Computed values

PaTl3Po4 (space group Cmmm) / r2SCAN+rVV10 / hole effective mass along [001]: 0.27 m_0 / hole effective mass along [100]: 0.45 m_0 / b-axis hole effective mass: 4.1 m_0
B1 Cl1 (space group P4_2/nmc, no. 137) / PET-OMat-S+D3(BJ) (machine-learned potential) / volume per atom: 21.9 Å³ per atom [observed: volume = 22.29 Å³/atom (diffraction)]